At the r²SCAN level, tetragonal U2Ir2Sn in P4/mbm shows an energy above hull of 21 meV/atom, a cohesive energy of 6.34 eV/atom, a states at Fermi level of 1.35 per eV per atom, an unenhanced Sommerfeld coefficient of 15.85 mJ/(mol K²), a density of 15.36 g/cm³ and a formation energy with spin-orbit coupling of -0.681 eV/atom.

At the r²SCAN level, hexagonal Zr3RuRh2Ga3 in P-62m shows an energy above hull of 13 meV/atom, a cohesive energy of 5.57 eV/atom, a states at Fermi level of 0.54 per eV per atom, an unenhanced Sommerfeld coefficient of 11.52 mJ/(mol K²) and a density of 8.68 g/cm³.

At the r²SCAN level, trigonal BaPtSbO6 in P312 shows an energy above hull of 52 meV/atom, a cohesive energy of 4.62 eV/atom, a states at Fermi level of 0.14 per eV per atom, an unenhanced Sommerfeld coefficient of 2.88 mJ/(mol K²), a density of 6.48 g/cm³ and a formation energy with spin-orbit coupling of -1.597 eV/atom.

According to r²SCAN, monoclinic Ag4CuTe3Se8 in C2/m has an energy above hull of 76 meV/atom, a cohesive energy of 2.66 eV/atom, a states at Fermi level of 0.50 per eV per atom, an unenhanced Sommerfeld coefficient of 18.7 mJ/(mol K²), a density of 6.73 g/cm³ and a formation energy with spin-orbit coupling of -0.012 eV/atom.

According to r2SCAN+rVV10, β-potassium ditelluride (K2Te2) has an isochoric heat capacity (50 K) of 59.2 J/(mol K), an isochoric heat capacity (100 K) of 84.8 J/(mol K), an isochoric heat capacity (200 K) of 95.6 J/(mol K), an isochoric heat capacity (298 K) of 98.0 J/(mol K), an isochoric heat capacity (600 K) of 99.2 J/(mol K) and an isochoric heat capacity (1000 K) of 99.6 J/(mol K).

At the r²SCAN level, hexagonal ZrAuAl in P6_3mc shows an energy above hull of 0.0 meV/atom, a cohesive energy of 4.94 eV/atom, a states at Fermi level of 0.26 per eV per atom, an unenhanced Sommerfeld coefficient of 1.83 mJ/(mol K²), a density of 9.30 g/cm³ and a formation energy with spin-orbit coupling of -0.739 eV/atom.

At the r²SCAN level, tetragonal PdPt9Cu2 in P4/mmm shows an energy above hull of 0.0 meV/atom, a cohesive energy of 5.36 eV/atom, a states at Fermi level of 0.89 per eV per atom, an unenhanced Sommerfeld coefficient of 25.1 mJ/(mol K²), a density of 18.77 g/cm³ and a formation energy with spin-orbit coupling of -0.096 eV/atom.

According to PBEsol+DMFT, rhombohedral GdNiO3 (gadolinium nickelate) in R-3c has an electronic heat capacity coefficient γ of 12.245 mJ/(mol K²).

At the r²SCAN level, tetragonal Hf5Fe4Pd in P4/mmm shows an energy above hull of 71 meV/atom, a cohesive energy of 5.69 eV/atom, a states at Fermi level of 0.43 per eV per atom, an unenhanced Sommerfeld coefficient of 10.3 mJ/(mol K²), a density of 12.62 g/cm³ and a formation energy with spin-orbit coupling of -0.247 eV/atom.

At the r²SCAN level, BaCu2O4 in I41/a shows an isochoric heat capacity (50 K) of 25.9 J/(mol K), an isochoric heat capacity (100 K) of 61.6 J/(mol K), an isochoric heat capacity (200 K) of 109.9 J/(mol K), an isochoric heat capacity (298 K) of 135.8 J/(mol K), an isochoric heat capacity (600 K) of 162.4 J/(mol K) and an isochoric heat capacity (1000 K) of 170.1 J/(mol K).

According to r2SCAN+U, trigonal Ba3Ta2MoO9 in P-3m1 has an isochoric heat capacity (50 K) of 61 J/(mol K), an isochoric heat capacity (100 K) of 148 J/(mol K), an isochoric heat capacity (200 K) of 255 J/(mol K), an isochoric heat capacity (298 K) of 306 J/(mol K), an isochoric heat capacity (600 K) of 354 J/(mol K) and an isochoric heat capacity (1000 K) of 366 J/(mol K).

At the a learned potential, harmonic, at constant volume, without any electrons' part, on a structure that the potential relaxed and DFT didn't level, orthorhombic CaFe2O4 (calcium ferrite) in Cmcm shows a harmonic heat capacity at 298 K by a learned potential of 136.5 J/(mol K). Experimentally, CaFe2O4 (Pnma) has a heat capacity of 153.7 J/(mol K) (298.15 K, evaluated compilation).